First-principles data

compound	symmetry	system	functional	result	observed
Ba2LuO6P	Fm-3m	constrained to the Ba2LuSbO6 lattice	r2SCAN0	calculated smallest direct gap 5.617 eV	-
SC16 AsGa (001) surface	-	t_film = 3.5 Å	HSE06	calculated smallest direct gap 2.623 eV	bulk AsGa (cubic, F-43m): band gap = 1.4 eV (298 K)
Mg2S3Se2Zn3	R3m	-	HSE06	calculated smallest direct gap 2.738 eV	-
CGa3GeN3	Pm	4.5 GPa	HSE06	calculated smallest direct gap 3.404 eV	-
BrClCuLi4N	Imm2	(010)-plane biaxial strain: -0.5%	DSH	calculated smallest direct gap 3.819 eV	-
Ba3O5Pb	P-43m	-	HSE06	calculated smallest direct gap 1.893 eV	-
AcKSeTe	R3m	-	HSE03	calculated smallest direct gap 2.946 eV	-
Cs2I4Se	I4/mmm	+2.4% biaxial strain parallel to (001), zero out-of-plane strain	HSE06	calculated smallest direct gap 2.660 eV; energy relative to the unstrained cell 2.487 meV/atom; mean in-plane stress, positive in tension 0.293 GPa	-
BaCu2GeS3Se	P1	-	r2SCAN0	calculated smallest direct gap 2.804 eV	-
C16H10ZnN4O2	P-1	-	HSE06+D3	calculated smallest direct gap 3.508 eV	-
X2 phase O5SiY2	-	(010)-plane biaxial strain: +0.5%	CAM-B3LYP	calculated smallest direct gap 9.660 eV	unstrained O5SiY2 (C2/c): optical gap = 6.69 eV (8 K)
F6GeTe	R-3	10 GPa	HSE06	calculated smallest direct gap 3.519 eV; hole mass (harmonic mean over directions) 0.527 m_e	-
GaInPSb	P3m1	-	PBE0-1/3	calculated smallest direct gap 1.814 eV	-
KPbSb	P6_3mc	-	LDA (VWN)	calculated smallest direct gap 0.594 eV	-
ScNbO4	I41/a	-	GW (G₀W₀@PBEsol)	calculated smallest direct gap 5.260 eV	ScNbO4 (monoclinic wolframite-type, P2/c): band gap = 4.8 eV (powder, UV-vis diffuse reflectance)
CsIO6Pb	P312	constrained to the CsGeO6I lattice	r²SCAN	calculated smallest direct gap 3.233 eV	-